Values from experiment

According to lab measurements, Ce3Si2Ni6 (Im-3m, 44 atoms per cell, diffraction) has a cell volume V of 695 Å³.
According to lab measurements, NdBa2Cu3O6 (tetragonal, P4/mmm, Z = 1, oxygen-deficient) has a cell volume V of 180.1 Å³.
In the laboratory, GeMnNi (Ni2In type, P63/mmc, 6 atoms per cell) shows a cell volume V of 77.2 Å³.
In the laboratory, La (fcc, Fm-3m, 4 atoms per cell) shows a cell volume V of 148.9 Å³.
In the laboratory, H2C4S2N3 (P-1, 44 atoms per cell, 293 K, diffraction) shows a cell volume V of 565.1 Å³.
In the laboratory, Fe2AlB2 (Cmmm, Z = 2, neutron powder diffraction) shows a cell volume V of 92.55 Å³.
In the laboratory, CdPr (cubic, Pm-3m, Z = 1) shows a cell volume V of 56.09 Å³.
According to lab measurements, Al2Lu3 (P42/mnm, 20 atoms per cell) has a cell volume V of 477.3 Å³.
In the laboratory, Ba3BP3O12 (Ibca, Z = 8, diffraction) shows a cell volume V of 2255 Å³.
In the laboratory, Cu7PS6 (P213, Z = 4, 293 K, powder X-ray diffraction) shows a cell volume V of 904.4 Å³.
In the laboratory, FeSe (PbO type (B10), P4/nmm, 4 atoms per cell, low-temperature form) shows a cell volume V of 78.71 Å³.
In the laboratory, EuMn2O5 (Pbam, Z = 4, diffraction) shows a cell volume V of 360.2 Å³.
According to lab measurements, N3H14TbC4O12S2 (P-1, Z = 2, 100 K, diffraction) has a cell volume V of 786.5 Å³.
According to lab measurements, NiNb3S6 (ordered 2s-NbS2 superstructure, P6322, 20 atoms per cell, X-ray powder diffraction) has a cell volume V of 341.6 Å³.
In the laboratory, Rb2PtCl6 (Fm-3m, Z = 4, diffraction) shows a cell volume V of 965.6 Å³.
According to lab measurements, C7H9NO2S (P1, Z = 2, 295 K, diffraction) has a cell volume V of 405.7 Å³.
According to lab measurements, PH4NO3 (Cmce, Z = 16, diffraction) has a cell volume V of 1428 Å³.
In the laboratory, BeS (zincblende, F-43m, Z = 4) shows a cell volume V of 114.3 Å³.
According to lab measurements, C9H9N5O (P-1, 48 atoms per cell, 100 K, diffraction) has a cell volume V of 452.6 Å³.
According to lab measurements, C8H7IO2Ru (P-1, 38 atoms per cell, 150 K, diffraction) has a cell volume V of 491.5 Å³.
According to lab measurements, Na4I2O (I4/mmm, 14 atoms per cell, Guinier X-ray powder diffraction) has a cell volume V of 350.4 Å³.
In the laboratory, BaLuFeCuO5 (alloy, P4mm, 9 atoms per cell, powder XRD) shows a cell volume V of 113.4 Å³.
In the laboratory, Y2AlSi2 (Immm, Z = 2, diffraction) shows a cell volume V of 201.7 Å³.
According to lab measurements, NbAl3 (D0_22, I4/mmm, Z = 2) has a cell volume V of 127.2 Å³.
According to lab measurements, GaP (zincblende, F-43m, Z = 4, 298 K) has a cell volume V of 162 Å³.
According to lab measurements, Ca2SiO4 (P21/c, Z = 4, diffraction) has a cell volume V of 345.2 Å³.
According to lab measurements, WSi2 (C11, I4/mmm, Z = 2) has a cell volume V of 81.12 Å³.
According to lab measurements, CuSn (NiAs type, P63/mmc, Z = 2) has a cell volume V of 77.24 Å³.
According to lab measurements, SrPtPb (Pnma, 12 atoms per cell, Guinier powder X-ray diffraction) has a cell volume V of 302.2 Å³.
In the laboratory, Nb3Al (A15, Pm-3n, 8 atoms per cell, metastable, argon jet quenched from 1940 C) shows a cell volume V of 139 Å³.
According to lab measurements, LuCu5 (F-43m, 24 atoms per cell, powder) has a cell volume V of 338.6 Å³.
According to lab measurements, CdS (cubic, F-43m, Z = 4, X-ray diffraction) has a cell volume V of 197.1 Å³.